Ca3Si3H2O10 (P-1, Z = 2, diffraction) | measured | unit-cell volume 420.2 Å³, or 11.67 Å³ per atom
MnS (NaCl type, Fm-3m, 8 atoms per cell, powder, 301 K, X-ray diffraction) | measured | unit-cell volume 142.4 Å³, or 17.80 Å³ per atom
ReO3 (D0_9, Pm-3m, Z = 1) | measured | unit-cell volume 52.65 Å³, or 13.16 Å³ per atom
CdH12C6S4N2O2 (P-1, Z = 1, 293 K, diffraction) | measured | unit-cell volume 341.6 Å³, or 12.65 Å³ per atom
NdFe12B6 (SrNi12B6 type, R-3m, hexagonal axes, 57 atoms per cell, 298 K, metastable, impurity phase present) | measured | unit-cell volume 603.1 Å³, or 10.58 Å³ per atom
Ce3Ni2B2N3 (I4/mmm, Z = 2, diffraction) | measured | unit-cell volume 260.2 Å³, or 13.01 Å³ per atom
C2N2S2Se (Pnma, 28 atoms per cell, diffraction structure refinement) | measured | unit-cell volume 570.3 Å³, or 20.37 Å³ per atom
Cs3Cu2I5 (Pnma, 40 atoms per cell, diffraction) | measured | unit-cell volume 1703 Å³, or 42.57 Å³ per atom
NiZn (β, CsCl type, Pm-3m, 2 atoms per cell, high-temperature phase) | measured | unit-cell volume 24.74 Å³, or 12.37 Å³ per atom
LaPb3 (L1_2, Pm-3m, Z = 1) | measured | unit-cell volume 117.8 Å³, or 29.45 Å³ per atom
BaS (rocksalt, Fm-3m, Z = 4, 298 K) | measured | unit-cell volume 258.5 Å³, or 32.31 Å³ per atom
Si2Hg6O7 (C2/m, 30 atoms per cell, diffraction) | measured | unit-cell volume 502.3 Å³, or 16.74 Å³ per atom
Te6IrBr3 (R-3c, hexagonal axes, Z = 6, X-ray cell quoted from ICSD 423673) | measured | unit-cell volume 1824 Å³, or 30.40 Å³ per atom
SiNiH24C6N6F6 (P6322, 88 atoms per cell, 291 K, diffraction) | measured | unit-cell volume 710.5 Å³, or 8.07 Å³ per atom
Fe2O3 (hematite (alpha, corundum structure), R-3c, hexagonal axes, 30 atoms per cell) | measured | unit-cell volume 302 Å³, or 10.07 Å³ per atom
Y2Mo4O15 (P21/c, 42 atoms per cell, 293 K, diffraction) | measured | unit-cell volume 663.3 Å³, or 15.79 Å³ per atom
BaSiN2 (Cmce, 32 atoms per cell, 150 K, X-ray diffraction) | measured | unit-cell volume 483 Å³, or 15.09 Å³ per atom
BaCoO3 (2H-BaNiO3 type, P63/mmc, 10 atoms per cell) | measured | unit-cell volume 131.8 Å³, or 13.18 Å³ per atom
NiH9C4NO6 (Pnma, 84 atoms per cell, 100 K, diffraction) | measured | unit-cell volume 761.9 Å³, or 9.07 Å³ per atom
Mg(BH4)2 (δ, P42nm, 22 atoms per cell) | measured | unit-cell volume 181.6 Å³, or 8.26 Å³ per atom
Sr4Mn2CoO9 (P321, 48 atoms per cell, diffraction) | measured | unit-cell volume 622.7 Å³, or 12.97 Å³ per atom
NiH8C2S2N4Cl2 (Cc, Z = 4, 100 K, diffraction) | measured | unit-cell volume 1016 Å³, or 13.37 Å³ per atom
C2H5O2N (P32, Z = 3, 173 K, diffraction) | measured | unit-cell volume 233.6 Å³, or 7.79 Å³ per atom
BaFMgBi (LaOAgS-type (1111) tetragonal, P4/nmm, Z = 2, 293 K, powder XRD) | measured | unit-cell volume 211.9 Å³, or 26.49 Å³ per atom
Mn2Au5 (C2/m, 14 atoms per cell, diffraction) | measured | unit-cell volume 233.3 Å³, or 16.67 Å³ per atom
Ce4In21Pd10 (C2/m, Z = 2, diffraction) | measured | unit-cell volume 1476 Å³, or 21.08 Å³ per atom
W2C (CdI2 type, P-3m1, 3 atoms per cell) | measured | unit-cell volume 36.67 Å³, or 12.22 Å³ per atom
YAg2 (MoSi2 type, I4/mmm, 6 atoms per cell) | measured | unit-cell volume 126 Å³, or 21.00 Å³ per atom
ZrGeO4 (scheelite type, I41/a, 24 atoms per cell) | measured | unit-cell volume 250.7 Å³, or 10.45 Å³ per atom
H2C2O (P212121, Z = 8, 200 K, diffraction) | measured | unit-cell volume 400.7 Å³, or 10.02 Å³ per atom
C7H8AuBrN2 (P-1, Z = 2, 100 K, diffraction) | measured | unit-cell volume 444 Å³, or 11.68 Å³ per atom
Ba3Al2P6H6O18 (R-3, hexagonal axes, 210 atoms per cell, 293 K, diffraction) | measured | unit-cell volume 2635 Å³, or 12.55 Å³ per atom